DFT results

DFT-PBEsol run on InS₂Tl-II finished: lowest optical phonon at the zone centre (negative if imaginary) = 46.76 cm⁻¹, mean lattice thermal conductivity at 300 K = 1.261 W/(m K), lattice thermal conductivity across the c axis at 300 K = 1.361 W/(m K), mean lattice thermal conductivity at 300 K with a single isotope of each element = 1.262 W/(m K)
DFT-r2SCAN run on elpasolite BiCl₆Cs₂Na, with the lattice vectors of Cs₂AgBiCl₆ finished: mean distance to the nearest neighbour = 2.922 Å, mean distance from the Na site to its 6 nearest neighbours = 2.707 Å
DFT-r2SCAN run on CoNa₂O₃ in #9 finished: density = 3.71 g/cm³, energy above competing phases = 29 meV/atom, cohesive energy = 4.01 eV/atom
DFT (LDA) run on Cs3InH6 in C2/m, compare: mixture finished: volume in LDA = 19.76 Å³ per atom, formation energy in LDA = -0.223 eV per atom
DFT-r2SCAN run on NiBeAs in F-43m finished: volume = 12.6 Å³/atom
r²SCAN+rVV10 run on rock salt BaTe finished: density = 5.10 g/cm³, energy above competing phases = -314 meV/atom, cohesive energy = 4.48 eV/atom [observed: density = 5.13 g/cm³ (298 K), cohesive energy = 707 kJ/mol, or 3.66 eV per atom (heats of formation)]
DFT-HSE06 run on CaLi₄S₂Se in #166 finished: magnetic moment = 0.00 μB/atom
DFT-r2SCAN run on BeEu₂Si₃ in #69 finished: density = 5.46 g/cm³, cohesive energy = 4.28 eV/atom, states at Fermi level = 0.59 per eV per atom
DFT-PBEsol run on rhombohedral Al₄C₃, (0001) plane strained biaxially by +1%, remaining dimensions unchanged finished: energy relative to the unstrained cell = 2.969 meV/atom, mean in-plane stress, positive in tension = 4.285 GPa
DFT-r2SCAN run on RbTlBi2S4 in C2 finished: computed band gap = 1.21 eV
DFT-r2SCAN run on CHfRuW in #187 finished: density of states within about 0.2 eV of the Fermi level = 0.442 states/eV per atom
DFT-r2SCAN run on BiCsO₆Pb₂ in #12 finished: magnetic moment = 0.00 μB/atom
DFT-PBEsol run on NiMnTiO4 in Imma finished: density = 5.09 g/cm³
PET-OMAD-S (machine-learned potential) run on LuNaS₂ in #12 finished: volume = 21.2 Å³/atom [observed: LuNaS2 (R-3m): volume = 21.69 Å³/atom (300 K, diffraction)]
DFT-PBEsol run on cubic Li₃Sb finished: lowest optical phonon at the zone centre (negative if imaginary) = 178.4 cm⁻¹, mean electronic relative permittivity = 10.00, long-wavelength refractive index (mean over directions) = 3.163, birefringence (extraordinary less ordinary index) = 0.000
r²SCAN+rVV10 run on NaSrP in P-62m finished: density = 3.13 g/cm³, energy above competing phases = -85 meV/atom, cohesive energy = 3.21 eV/atom
PBEsol+D3 run on AlAsIn₂P₂(11-20) slab in #156, 6.2 Å thick film finished: computed smallest direct gap = 0.772 eV
phonons alone in r²SCAN, at 300 K run on Ni3Ga2Ge in P6/mmm finished: mean free path of electrons at 300 K in r2SCAN = 11.4 nm
r²SCAN+rVV10 run on BrClN₂Ti₂ in #160, neutral antisite N on the Cl sublattice, 24 atoms per supercell finished: computed widest gap near the Fermi level = 1.097 eV, computed gap between filled and empty levels = 0.210 eV
DFT-r2SCAN run on NiAs-type CuSn finished: lattice constant a = 4.143 Å, lattice constant c = 5.004 Å, density = 8.135 g/cm³, mean distance to the nearest neighbour = 2.601 Å [observed: a = 4.198, c = 5.096 Å (NiAs type)]
r²SCAN+D3(BJ) run on cubic AlP(1 1 0) slab, 15.5 Å thick film (remark: doubtful: it includes the strain energy of another functional's geometry) finished: surface energy = 1.20 J/m2
PBEsol with the coupling to phonons run on TiAl3-type Pd3Tl in I4/mmm finished: Sommerfeld coefficient γ = 3.96 mJ/(mol K²)
DFT-PBEsol run on LuNi₂ Laves phase in #227 finished: Drude plasma energy (mean over directions) = 3.252 eV, resistivity times mean free path, ρλ (mean over directions) = 15.55 10⁻¹⁶ Ω m², Poisson's ratio (Hill average) = 0.313, longitudinal speed of sound in a polycrystal = 4.477 km/s, transverse speed of sound in a polycrystal = 2.334 km/s, elastic Debye temperature = 322.1 K [observed: LuNi2 (F-43m): Debye temperature = 278 K (polycrystal, calorimetric, Cp/T against T² below 4 K)]
DFT-HSE06 run on MnNa₂O₄Ru in #10 finished: computed least direct gap = 2.07 eV, density = 5.18 g/cm³
DFT-PBE run on Os₂Si₃Ti₂W₂ in #46 finished: formation energy = -0.55 eV/atom
DFT-PBEsol run on AlGa₂N₃ in #156 finished: lattice constant a = 3.152 Å, lattice constant c = 7.719 Å, density = 5.212 g/cm³, mean distance to the nearest neighbour = 1.918 Å, shortest distance from Al to its first shell of neighbours = 1.889 Å, longest distance from Al to its first shell of neighbours = 1.914 Å
DFT-HSE06 run on As₂CaIn₂ in #194 finished: computed least direct gap = 0.56 eV
rev-vdW-DF2 run on AuKO₂Tl₂ in #58 finished: exfoliation energy = 18.1 meV/Å², depth of a free layer's highest filled level below the vacuum's = 4.55 eV, net moment of a free layer = 0 μB per nm², computed excess of a free layer's least direct gap over its band gap = 0.00 eV, computed excess of a free layer's band gap over the crystal's = 0.79 eV
DFT-PBE run on NaInTe2 in I4/mcm finished: density = 5.06 g/cm³, energy above competing phases = 16 meV/atom, cohesive energy = 2.64 eV/atom
DFT-PBEsol run on tetragonal GeS₂ in #122 finished: lattice constant a = 5.576 Å, lattice constant c = 9.012 Å, density = 3.242 g/cm³, mean distance to the nearest neighbour = 2.229 Å [observed: a = 5.48, c = 9.143 Å (diffraction); GeS2 (orthorhombic, Fdd2): density = 2.94 g/cm³ (single crystal)]
DFT-r2SCAN run on AsNiY in #189 finished: density = 7.02 g/cm³, energy above competing phases = 215 meV/atom, cohesive energy = 4.88 eV/atom, states at Fermi level = 0.22 per eV per atom
DFT-r2SCAN run on GeSb₃Zr₂ in #115 finished: resistivity at 300 K = 36.7 μΩ cm